Simulation summary

Sc6Ni2Te (space group Immm, orthorhombic); r2SCAN; distance to the convex hull: 87 meV/atom; cohesive energy (E_coh): 4.42 eV atom⁻¹; Fermi-level density of states: 0.66 per eV per atom; bare electronic specific heat coefficient γ: 13.95 mJ/(mol K²); density: 4.56 g/cc; DFT+SOC formation energy: -0.451 eV atom⁻¹
La5Ni2Pd5 (space group C2/m, monoclinic); r2SCAN; distance to the convex hull: 59 meV/atom; cohesive energy (E_coh): 4.79 eV atom⁻¹; Fermi-level density of states: 0.68 per eV per atom; bare electronic specific heat coefficient γ: 19.3 mJ/(mol K²); density: 8.10 g/cc
Ti2Co (space group Fd-3m, cubic), u: 6.6, double counting: fixed, bands: pbesol, kelvin: 600; PBEsol+DMFT at 600 K with U = 6.6 eV and a fixed double counting, paramagnetic; DMFT-calculated electronic gap of the paramagnet: 0.0 eV; DMFT mass renormalization: 1.35; linear specific-heat coefficient γ (DMFT, per f.u.): 13.6 mJ/(mol K²); largest PM-state long-lived site magnetic moment along one axis calculated with DMFT: 0.25 μB; largest instantaneous local magnetic moment along one axis from DMFT: 1.68 μB; vs measured: Ti2Co (Fd-3m): band gap = 0 eV (a metal, no gap), Sommerfeld coefficient = 5.85 mJ/(mol K²) (by heat capacity, on a single crystal)
La2Pd2SiAs (space group P-6m2, hexagonal); r2SCAN; distance to the convex hull: 68 meV/atom; cohesive energy (E_coh): 5.11 eV atom⁻¹; Fermi-level density of states: 0.41 per eV per atom; bare electronic specific heat coefficient γ: 5.88 mJ/(mol K²); density: 7.28 g/cc